Simulation summary

barium magnesium fluoride (Cmc21, orthorhombic) was studied in BEEF-vdW, where its unit-cell edge length a equals 4.186 Å, its lattice parameter b equals 15.061 Å and its lattice constant c equals 5.961 Å. In the lab, BaMgF4 (Cmc21) shows a = 4.119, b = 14.463, c = 5.812 Å (10 K, synchrotron powder diffraction, on the paper's own axes).